Formula & Symmetry & Case & Functional & Remark & Result & measured \\
\hline
CaIrBO5 & P-1 & - & HSE06 & - & magnitude of the largest Ir magnetic moment within atomic spheres 0.75 μB; magnitude of the largest O magnetic moment within atomic spheres 0.13 μB & - \\
bixbyite dysprosium(III) oxide & - & Ru interstitial & r2SCAN with HSE06 band edges & further charges may be stable & 300 K emission peak width (FWHM) for capture of a VBM hole by the +1 charge state 0.72 eV & - \\
diamond cubic elemental silicon & Fd$\bar{3}$m & Sn substitutional adjacent to the O interstitial & HSE06 & - & total magnetisation (charge state 0) 0 μB & - \\
Ni$_{14}$IrGa & Amm2 & - & r2SCAN & - & Fermi-level density of states 1.14 per eV per atom & - \\
a-Hf$_{0.54}$Si$_{0.39}$Al$_{0.07}$O$_{0.786}$N$_{0.786}$ & - & - & r2SCAN+rVV10 & a learned potential made the glass & site-averaged Al Born charge 3.02 e; site-averaged Hf Born charge 4.73 e; site-averaged N Born charge -2.82 e; site-averaged O Born charge -2.39 e; site-averaged Si Born charge 3.39 e & - \\
YGG & Ia$\bar{3}$d & - & rev-vdW-DF2 & - & second-order elastic constant C$_{33}$ 266 GPa; second-order elastic constant C$_{44}$ 87.1 GPa; second-order elastic constant C$_{66}$ 87.1 GPa & C44 = 95.47 GPa (ultrasonic velocities) \\
Li2CaPuCl8 & P-1 & - & r2SCAN+U & - & mean atomic volume 27.5 Å³ per atom & - \\
Y$_{2}$BiIrO$_{8}$ & Cmmm & at 300 K & r2SCAN & - & cubic force at classical thermal amplitudes (% of harmonic) 15; percent of heat-carrying phonon scattering due to four-phonon processes 6; Wigner coherence term as a percentage of total κ$_{L}$ 2 & - \\
HgCd$_{3}$Te$_{4}$ & P$\bar{4}$m2 & - & r2SCAN and r2SCAN+rVV10 & signs depend on the cell's orientation & electronic EO coefficient r$_{51}$^el 7.30 pm/V; electronic EO coefficient r$_{13}$^el 7.14 pm/V & - \\
In$_{2}$Ti$_{2}$O$_{7}$ & C2/m & positive charge carriers (holes) & HSE06+SOC & - & thermopower at 900 K for a doping level of 1e+18 cm⁻³ 853 μV K⁻¹; thermopower at 900 K for a doping level of 1e+19 cm⁻³ 655 μV K⁻¹; thermopower at 900 K for a doping level of 1e+20 cm⁻³ 456 μV K⁻¹; thermopower at 900 K for a doping level of 1e+21 cm⁻³ 258 μV K⁻¹ & - \\
Zr2Se2S & C2/m & - & r2SCAN & - & imaginary dielectric function ε$_{2}$ (interband only) at 3 eV 4.8; imaginary dielectric function ε$_{2}$ (interband only) at 5 eV 8.3 & - \\
lead fluoride sulfate & C2/c & - & r2SCAN & - & m$_{h}$* (∥ c) 0.80 m_e; m$_{h}$* along b 0.85 m_e & - \\